Computed values

| crystal | symmetry | system | measured | theory | remark | result |
|---|---|---|---|---|---|---|
| F-43m GaAs(110)/I-42d CuInS2(110) heterostructure | - | - | - | r²SCAN+rVV10 with dielectric-dependent hybrid r²SCAN band edges | this method missed its lab check | barrier height for electrons going from CuInS2 to GaAs 0.59 eV |
| IrPtGe6S2 | #2 | - | - | r²SCAN | - | theoretical E_gap 0.00 eV |
| Ta2NO7 | #2 | - | - | r²SCAN+rVV10 | - | theoretical density 6.54 g/cm^3; formation energy with respect to competing phases 36 meV atom⁻¹; E_coh 6.37 eV per atom |
| YPt3Zn2 | #191 | - | - | r²SCAN | - | yttrium electric field gradient (V_zz) 2.64 ×10²¹ V/m²; asymmetry parameter η of the Y EFG tensor 0.00; zinc electric field gradient (V_zz) -6.97 ×10²¹ V/m²; asymmetry parameter η of the Zn EFG tensor 0.00; magnitude of the Zn quadrupole coupling constant 20.6 MHz; highest zero-field quadrupole resonance frequency of the Zn nuclei 6.17 MHz |
| ordered K0.5Li0.5BeSb | #164 | - | - | PET-OMAD-S+D3(BJ) (machine-learned potential) | - | frequency of the lowest Γ-point optical mode (negative values denote imaginary frequencies) 53.52 1/cm |
| Y2CuAgO4 | #187 | - | - | MACE-MPA-0 (machine-learned potential) | - | E_f -2.46 eV per atom |
| RuS2 | #136 | - | RuS2 (Pa-3): volume 14.72 Å³/atom (diffraction) | GAM | - | volume 17.7 Å³/atom |
| Sc7Ni2Te2 | #44 | - | - | r²SCAN | - | bulk modulus 78 GPa |
| Rb2GeS3 | #12 | point defect V_Ge | - | r²SCAN+rVV10 with HSE06 band edges | - | unpaired electron count at charge +2 0.00; unpaired electron count at charge +1 1; unpaired electron count at charge 0 0.00; unpaired electron count at charge -2 0.00 |
| Ba2YAlO5 | #14 | at T = 600 K | - | r²SCAN | - | 50% quantile of the κ_L-weighted phonon frequency distribution 44 1/cm; 90% quantile of the κ_L-weighted phonon frequency distribution 347 1/cm |
| NaSmTiO4 | #129 | - | - | r²SCAN | - | m_e* 0.91 m₀ |
| MoReOs6 | #187 | - | - | r²SCAN | - | theoretical E_gap 0.00 eV |